Calculated properties

Q: What does r²SCAN+U give for Ca5Mn8O13 (space group R3m)?
A: The bulk modulus is 142 GPa.

Task: estimate the r²SCAN result for cubic GdNiSb.
Answer: bulk modulus 95 GPa

Q: What does MACE-MPA-0 (machine-learned potential) give for CdIn2GeP4 (space group I-42m)?
A: The bulk modulus is 67 GPa.

Task: estimate the r²SCAN result for CaAg6Ge2 (space group P4/mmm, No. 123).
Answer: bulk modulus 83 GPa

Task: estimate the HSE06+D3(BJ) result for ZrSnPt3Se10 (space group P3m1, No. 156).
Answer: bulk modulus 59 GPa

Task: estimate the MACE-MPA-0 (machine-learned potential) result for TaPd2 (space group I4/mmm).
Answer: bulk modulus 216 GPa

Q: What does SevenNet-l3i5 (machine-learned potential) give for CaRuAs (space group P-6m2, No. 187)?
A: The bulk modulus is 68 GPa.

Q: What does PBEsol give for Ti4AsN2S (space group P-6m2, No. 187)?
A: The bulk modulus is 198 GPa.

Q: What does r²SCAN give for Y6Mg23Te (space group Fm-3m, No. 225)?
A: The bulk modulus is 45 GPa.

Task: estimate the r²SCAN result for Ce3Ni2B2N3 (space group I4/mmm, No. 139).
Answer: bulk modulus 159 GPa

Q: What does r²SCAN give for ScNiRhCu (space group Pmmm, No. 47)?
A: The bulk modulus is 163 GPa.

Q: What does PET-OMat-S (machine-learned potential) give for BaMoPO6 (space group P312, No. 149)?
A: The bulk modulus is 106 GPa.

Q: What does r²SCAN give for AmO2 (space group Fm-3m)?
A: The bulk modulus is 192 GPa.
Experimentally, AmO2 (Fm-3m) has a bulk modulus of 205 GPa.

Q: What does r²SCAN give for La2Pd5Cu2 (space group P4/mmm, No. 123)?
A: The bulk modulus is 115 GPa.

Q: What does r²SCAN give for CaCo4Ge6 (space group I-42m, No. 121)?
A: The bulk modulus is 135 GPa.

Task: estimate the PBEsol result for BaScCuSe3 (space group Cmcm, No. 63).
Answer: bulk modulus 56 GPa